wurtzite GaSb in #186 / B3LYP (remark: doubtful: the run may have ended in a false, metastable or unconverged electronic or spin state) / calculated band gap: 0.35 eV; vs expt.: GaSb (P63mc): band gap = 0.84 eV (nanostructure, monochromated valence EELS onset)
Ge3Si in #115, (001) in-plane biaxial strain of +3%, no out-of-plane cell relaxation / PBE0 / calculated band gap: 1.15 eV